DFT results

r2SCAN meta-GGA run on AgAlCa₆ (space group I4/mmm, #139) (remark: metallic, and in good metals electrons carry most of the heat) finished: K/μ = 1.64, speed of longitudinal sound waves = 4.39 km s⁻¹, transverse elastic wave velocity v_t = 2.54 km s⁻¹, mean sound velocity v_m = 2.82 km s⁻¹, Debye temperature θ_D = 259 K, minimum lattice thermal conductivity κ_min = 0.50 W/mK
r2SCAN+U run on CaFe3F9 (space group P21/m) finished: K/μ = 2.34, speed of longitudinal sound waves = 5.41 km s⁻¹, transverse elastic wave velocity v_t = 2.82 km s⁻¹, mean sound velocity v_m = 3.16 km s⁻¹, Debye temperature θ_D = 402 K, minimum lattice thermal conductivity κ_min = 1.1 W/mK
r2SCAN meta-GGA run on Al₂Au₄LaMg (space group R3̄m, #166) (remark: metallic, and in good metals electrons carry most of the heat) finished: K/μ = 2.69, speed of longitudinal sound waves = 3.73 km s⁻¹, transverse elastic wave velocity v_t = 1.86 km s⁻¹, mean sound velocity v_m = 2.08 km s⁻¹, Debye temperature θ_D = 230 K, minimum lattice thermal conductivity κ_min = 0.57 W/mK
r2SCAN meta-GGA run on BBa₂GaPt₆ (space group R3̄m, #166) (remark: metallic, and in good metals electrons carry most of the heat) finished: K/μ = 4.55, speed of longitudinal sound waves = 3.45 km s⁻¹, transverse elastic wave velocity v_t = 1.42 km s⁻¹, mean sound velocity v_m = 1.61 km s⁻¹, Debye temperature θ_D = 178 K, minimum lattice thermal conductivity κ_min = 0.48 W/mK
r2SCAN meta-GGA run on AgCu₂MgO₁₀Se₂ (space group P1, #1) finished: K/μ = 2.53, speed of longitudinal sound waves = 4.17 km s⁻¹, transverse elastic wave velocity v_t = 2.12 km s⁻¹, mean sound velocity v_m = 2.38 km s⁻¹, Debye temperature θ_D = 299 K, minimum lattice thermal conductivity κ_min = 0.83 W/mK
r2SCAN meta-GGA run on CaRhGa4 (space group Pmma) (remark: metallic, and in good metals electrons carry most of the heat) finished: K/μ = 1.73, speed of longitudinal sound waves = 4.78 km s⁻¹, transverse elastic wave velocity v_t = 2.73 km s⁻¹, mean sound velocity v_m = 3.04 km s⁻¹, Debye temperature θ_D = 344 K, minimum lattice thermal conductivity κ_min = 0.83 W/mK
r2SCAN+U run on AgNi2RuO6 (space group R3) finished: K/μ = 2.50, speed of longitudinal sound waves = 6.31 km s⁻¹, transverse elastic wave velocity v_t = 3.22 km s⁻¹, mean sound velocity v_m = 3.61 km s⁻¹, Debye temperature θ_D = 488 K, minimum lattice thermal conductivity κ_min = 1.5 W/mK
r2SCAN+U run on AlFeIrO₆ (space group P3̄1c, #163) finished: K/μ = 1.89, speed of longitudinal sound waves = 6.95 km s⁻¹, transverse elastic wave velocity v_t = 3.87 km s⁻¹, mean sound velocity v_m = 4.31 km s⁻¹, Debye temperature θ_D = 596 K, minimum lattice thermal conductivity κ_min = 1.8 W/mK
r2SCAN meta-GGA run on Fe₆Ga₆Hf (space group Immm, #71) (remark: metallic, and in good metals electrons carry most of the heat) finished: K/μ = 1.79, speed of longitudinal sound waves = 5.31 km s⁻¹, transverse elastic wave velocity v_t = 3.01 km s⁻¹, mean sound velocity v_m = 3.34 km s⁻¹, Debye temperature θ_D = 415 K, minimum lattice thermal conductivity κ_min = 1.1 W/mK
r2SCAN meta-GGA run on LaPtSi₃ (space group I4mm, #107) (remark: metallic, and in good metals electrons carry most of the heat) finished: K/μ = 1.92, speed of longitudinal sound waves = 5.27 km s⁻¹, transverse elastic wave velocity v_t = 2.92 km s⁻¹, mean sound velocity v_m = 3.26 km s⁻¹, Debye temperature θ_D = 367 K, minimum lattice thermal conductivity κ_min = 0.89 W/mK [experimental value: Debye temperature 344 K (tetragonal BaNiSn3-type, powder, calorimetric, specific heat)]
r2SCAN meta-GGA run on CrSi₄Ta (space group C2/m, #12) (remark: metallic, and in good metals electrons carry most of the heat) finished: K/μ = 1.37, speed of longitudinal sound waves = 7.31 km s⁻¹, transverse elastic wave velocity v_t = 4.44 km s⁻¹, mean sound velocity v_m = 4.91 km s⁻¹, Debye temperature θ_D = 620 K, minimum lattice thermal conductivity κ_min = 1.6 W/mK
r2SCAN+U run on Fe₂In₂O₇ (space group Fd3̄m, #227) finished: K/μ = 3.73, speed of longitudinal sound waves = 6.51 km s⁻¹, transverse elastic wave velocity v_t = 2.90 km s⁻¹, mean sound velocity v_m = 3.27 km s⁻¹, Debye temperature θ_D = 440 K, minimum lattice thermal conductivity κ_min = 1.4 W/mK
r2SCAN meta-GGA run on AuPd₂Pt₄ (space group C2/m, #12) (remark: metallic, and in good metals electrons carry most of the heat) finished: K/μ = 4.59, speed of longitudinal sound waves = 4.00 km s⁻¹, transverse elastic wave velocity v_t = 1.65 km s⁻¹, mean sound velocity v_m = 1.86 km s⁻¹, Debye temperature θ_D = 223 K, minimum lattice thermal conductivity κ_min = 0.65 W/mK
r2SCAN meta-GGA run on Rh₃Sn₂Ti₂ (space group R3m, #160) (remark: metallic, and in good metals electrons carry most of the heat) finished: K/μ = 7.21, speed of longitudinal sound waves = 4.78 km s⁻¹, transverse elastic wave velocity v_t = 1.63 km s⁻¹, mean sound velocity v_m = 1.86 km s⁻¹, Debye temperature θ_D = 215 K, minimum lattice thermal conductivity κ_min = 0.67 W/mK
r2SCAN meta-GGA run on CuFeSb₂ (space group P3̄m1, #164) (remark: metallic, and in good metals electrons carry most of the heat) finished: K/μ = 2.40, speed of longitudinal sound waves = 4.06 km s⁻¹, transverse elastic wave velocity v_t = 2.10 km s⁻¹, mean sound velocity v_m = 2.35 km s⁻¹, Debye temperature θ_D = 261 K, minimum lattice thermal conductivity κ_min = 0.64 W/mK
r2SCAN meta-GGA run on La3RuAl3Si2 (space group P-62m) (remark: metallic, and in good metals electrons carry most of the heat) finished: K/μ = 1.72, speed of longitudinal sound waves = 5.02 km s⁻¹, transverse elastic wave velocity v_t = 2.87 km s⁻¹, mean sound velocity v_m = 3.19 km s⁻¹, Debye temperature θ_D = 338 K, minimum lattice thermal conductivity κ_min = 0.76 W/mK
r2SCAN meta-GGA run on strontium metatantalate (SrTa₂O₆) (space group C2/m, #12) finished: K/μ = 1.96, speed of longitudinal sound waves = 5.00 km s⁻¹, transverse elastic wave velocity v_t = 2.75 km s⁻¹, mean sound velocity v_m = 3.07 km s⁻¹, Debye temperature θ_D = 373 K, minimum lattice thermal conductivity κ_min = 0.97 W/mK
r2SCAN meta-GGA run on BiMg₅Sc₆ (space group Cmmm, #65) (remark: metallic, and in good metals electrons carry most of the heat) finished: K/μ = 2.18, speed of longitudinal sound waves = 4.94 km s⁻¹, transverse elastic wave velocity v_t = 2.64 km s⁻¹, mean sound velocity v_m = 2.94 km s⁻¹, Debye temperature θ_D = 307 K, minimum lattice thermal conductivity κ_min = 0.70 W/mK
r2SCAN meta-GGA run on AuBa₆RhSr₂ (space group Fm3̄m, #225) (remark: metallic, and in good metals electrons carry most of the heat) finished: K/μ = 1.80, speed of longitudinal sound waves = 2.61 km s⁻¹, transverse elastic wave velocity v_t = 1.48 km s⁻¹, mean sound velocity v_m = 1.64 km s⁻¹, Debye temperature θ_D = 131 K, minimum lattice thermal conductivity κ_min = 0.22 W/mK
r2SCAN+rVV10 run on barium zirconium selenide (BaZrSe₃) (space group Pnma, #62) finished: K/μ = 1.76, speed of longitudinal sound waves = 3.95 km s⁻¹, transverse elastic wave velocity v_t = 2.25 km s⁻¹, mean sound velocity v_m = 2.50 km s⁻¹, Debye temperature θ_D = 247 K, minimum lattice thermal conductivity κ_min = 0.52 W/mK
r2SCAN+rVV10 run on F₃N₂Pd₂ (space group C2/m, #12) finished: K/μ = 2.49, speed of longitudinal sound waves = 3.27 km s⁻¹, transverse elastic wave velocity v_t = 1.67 km s⁻¹, mean sound velocity v_m = 1.87 km s⁻¹, Debye temperature θ_D = 226 K, minimum lattice thermal conductivity κ_min = 0.60 W/mK
r2SCAN meta-GGA run on thortveitite (scandium disilicate) (space group C2/m, #12) finished: K/μ = 2.21, speed of longitudinal sound waves = 9.05 km s⁻¹, transverse elastic wave velocity v_t = 4.81 km s⁻¹, mean sound velocity v_m = 5.37 km s⁻¹, Debye temperature θ_D = 709 K, minimum lattice thermal conductivity κ_min = 2.0 W/mK
r2SCAN meta-GGA run on SrRu2C2 (space group Fddd) (remark: metallic, and in good metals electrons carry most of the heat) finished: K/μ = 2.68, speed of longitudinal sound waves = 6.26 km s⁻¹, transverse elastic wave velocity v_t = 3.13 km s⁻¹, mean sound velocity v_m = 3.51 km s⁻¹, Debye temperature θ_D = 433 K, minimum lattice thermal conductivity κ_min = 1.2 W/mK
r2SCAN meta-GGA run on CoGa₄Ir₃Y₂ (space group P4̄m2, #115) (remark: metallic, and in good metals electrons carry most of the heat) finished: K/μ = 4.61, speed of longitudinal sound waves = 4.20 km s⁻¹, transverse elastic wave velocity v_t = 1.72 km s⁻¹, mean sound velocity v_m = 1.95 km s⁻¹, Debye temperature θ_D = 224 K, minimum lattice thermal conductivity κ_min = 0.63 W/mK